Measurements on TiCl2 (P-3m1) find a formation enthalpy of -513.8 kJ/mol (298 K). HSE06+D3 gives TiCl2 [P63/mmc] (no spin) a formation energy of -1.7 eV/atom. When W10O29 (P2/m) is measured, the formation enthalpy is -16200 kJ/mol for W20O58 (monoclinic). vdW-DF2 predicts that beta-tungsten oxide (W10O29) has a formation energy of -2.5 eV/atom. r2SCAN meta-GGA gives Al3NP2 [P63mc] a formation energy of -0.7 eV/atom. r2SCAN meta-GGA predicts that Na6VF12 [P-1] has a formation energy of -2.8 eV/atom. r²SCANh predicts that ordered Ga1.875Al0.125Sn0.875Si0.125O5 [Pm] has a formation energy of -2.0 eV/atom. r²SCAN+rVV10 predicts that Rb2CaNpTe4 [P2/m] has a formation energy of -1.4 eV/atom. In experiments on LiAlO2 (P41212), the formation enthalpy is -1188 kJ/mol (298.15 K, isoperibol solution calorimetry). HSE06 hybrid DFT gives alpha-LiAlO2 [R-3m] a formation energy of -2.8 eV/atom. r2SCAN meta-GGA gives SmBS3 [Pna2_1] a formation energy of -1.5 eV/atom. r2SCAN meta-GGA gives Nb31VGe15B [Cm] a formation energy of -0.5 eV/atom. r2SCAN meta-GGA gives RbAg2PSeS3 [Cm] a formation energy of -0.6 eV/atom. r²SCAN+rVV10 gives cesium tetraperoxotungstate (Cs2W(O2)4) [P2_1/c] a formation energy of -1.3 eV/atom. r2SCAN meta-GGA gives La11Ir4In9 [Cmmm] a formation energy of -0.8 eV/atom. r2SCAN meta-GGA gives Co5Pt2 [C2/m] a formation energy of -0.1 eV/atom. r2SCAN meta-GGA gives Rh2PtGa [P4/mmm] a formation energy of -0.4 eV/atom. r2SCAN meta-GGA gives a chemically disordered alloy of Cr0.75Ni0.25B [Cmcm] a formation energy of -0.3 eV/atom. r2SCAN meta-GGA predicts that SmOF [P4/nmm] (remark: doubtful: it includes the strain energy of another functional's geometry) has a formation energy of -3.8 eV/atom. HSE06 hybrid DFT predicts that ordered Sn0.5Ge0.5InP2 [Fmm2] (remark: doubtful: it includes the strain energy of another functional's geometry) has a formation energy of -0.1 eV/atom. r²SCAN+D3(BJ) gives NaAgS [P4/nmm] (remark: doubtful: it includes the strain energy of another functional's geometry) a formation energy of -0.8 eV/atom. r²SCAN+rVV10 gives Ag3Cd3Ga11Te20 [R3] a formation energy of -0.4 eV/atom. In the lab, PdAl (phase not stated) shows a formation enthalpy of -180 kJ/mol, or -0.95 eV/atom. rSCAN gives CsCl-type PdAl (remark: doubtful: it includes the strain energy of another functional's geometry) a formation energy of -0.9 eV/atom. r2SCAN meta-GGA gives LaPd2Al2 [I4/mmm] a formation energy of -0.9 eV/atom. r2SCAN meta-GGA gives LaHPo [P-6m2] a formation energy of -1.3 eV/atom. r2SCAN meta-GGA predicts that Th2CoAu [P2_1/m] has a formation energy of -0.4 eV/atom. r²SCAN+rVV10 gives a chemically disordered alloy of Ba1.5Sr1.5GeO [Pnma] a formation energy of -1.6 eV/atom. r2SCAN meta-GGA gives hR24-tungsten triboride a formation energy of -0.3 eV/atom. r²SCAN+rVV10 gives SrPd [Pm-3m] a formation energy of -0.5 eV/atom. r2SCAN meta-GGA predicts that Tl2SnS3 [C2/m] has a formation energy of -0.5 eV/atom. HSE06 hybrid DFT predicts that Bi2MnFeO6 [P1] has a formation energy of -1.4 eV/atom. r2SCAN meta-GGA gives Sr3Rh2O7 [Ccce] a formation energy of -2.1 eV/atom. r2SCAN meta-GGA predicts that Y2Pd4Ga3 [Cmce] has a formation energy of -0.9 eV/atom. r²SCAN+U predicts that Ca3AcTi4O12 [Pm] has a formation energy of -3.5 eV/atom. r2SCAN meta-GGA predicts that NiCoTe2 [P-3m1] has a formation energy of -0.1 eV/atom.